Simulation summary

Ba4PBiO in I4mm, #107 | optB86b-vdW (remark: doubtful: it includes the strain energy of another functional's geometry) | E_f: -1.59 eV per atom
Ca2ZnAsP in Cmc2_1, #36 | DFT-r2SCAN | E_f: -1.16 eV per atom
ordered Rb0.5Li0.5TlTe in Pmc2_1, #26 | r2SCAN+rVV10 | E_f: -0.74 eV per atom
V2SiO5 in Fddd | r2SCAN+U | E_f: -2.75 eV per atom
NbNiCuAl in P6_3mc, #186 | DFT-PBEsol | E_f: -0.30 eV per atom
MgHgCd2Te4 in I-42m | r2SCAN+rVV10 | E_f: -0.55 eV per atom
Gd2Fe2CP2 in C2/m, #12 | DFT-r2SCAN | E_f: -0.86 eV per atom
Pd5TlAs in P4/mmm, #123 | DFT-r2SCAN | E_f: -0.38 eV per atom
PtNi3S6 in R32, #155 | PET-OMat-S (machine-learned potential) | E_f: -0.27 eV per atom
Ho4TiO4Se4 in C2/m, #12 | DFT-r2SCAN | E_f: -2.98 eV per atom
BaFeF5 in P2_1/c, #14 | r2SCAN+U | E_f: -3.36 eV per atom
Sc5Mg2Ir2In in P4/mbm, #127 | DFT-r2SCAN | E_f: -0.55 eV per atom
Sr2Au in Fm-3m, #225 | r2SCAN+SOC | E_f: -0.55 eV per atom
Hf2ZrPd2Cu2As4 in Pm, #6 | DFT-r2SCAN | E_f: -0.71 eV per atom
Zr2GaSb3 in P-4m2, #115 | r2SCAN-L | E_f: -0.61 eV per atom
TiNbN2 in P6_3/mmc, #194 | DFT-PBEsol | E_f: -1.60 eV per atom
Cd4MnS5 in R3m, #160 | r2SCAN+rVV10 | E_f: -0.84 eV per atom
ordered Ga0.75Al0.25As0.25Sb0.5P0.25 in Pm, #6 | r2SCAN+SOC | E_f: -0.36 eV per atom
Rh3VAs4 in Pm, #6 | DFT (LDA) (remark: doubtful: it includes the strain energy of another functional's geometry) | E_f: -0.48 eV per atom
Ca4RhAg3 in R-3m, #166 | DFT-r2SCAN | E_f: -0.30 eV per atom
Sc8BiSb3S4 in Fmm2, #42 | DFT-r2SCAN | E_f: -1.52 eV per atom
ordered Hf0.5Ti0.5O2 in Pbcn, #60 | DFT-r2SCAN | E_f: -3.51 eV per atom; vs lab value: HfTiO4 (orthorhombic alpha-PbO2 type, disordered, Pbcn): formation enthalpy = -2034 kJ/mol, or -3.513 eV/atom (powder, 298 K, oxide-melt solution calorimetry with tabulated oxide enthalpies)
NaTl2InCl4 in P2/m, #10 | r2SCAN+rVV10 | E_f: -1.33 eV per atom
CsSr2Bi in R-3m | r2SCAN+rVV10 | E_f: -0.52 eV per atom
Cs2TlInO4 in P2/m, #10 | MACE-MPA-0 (machine-learned potential) | E_f: -1.29 eV per atom
Hf2ZrV3N6 in P-62m, #189 | MS-B86bl | E_f: -1.03 eV per atom
Ti3Ir2CuGa2Al in Amm2, #38 | optB88-vdW | E_f: -0.68 eV per atom
HfPdNiAl in P63mc | DFT-PBEsol | E_f: -0.72 eV per atom
Zr2PtSi2 in Immm, #71 | OFR2 | E_f: -1.05 eV per atom
SrAl2Te4 in I422, #97 | TPSS (remark: doubtful: it includes the strain energy of another functional's geometry) | E_f: -0.88 eV per atom
ordered Mg0.5Cd0.5Se0.5Te0.5 in R3m, #160 | DFT-HSE06 | E_f: -0.95 eV per atom
Hf2CPo in P6_3/mmc, #194 | DFT-PBEsol | E_f: -0.68 eV per atom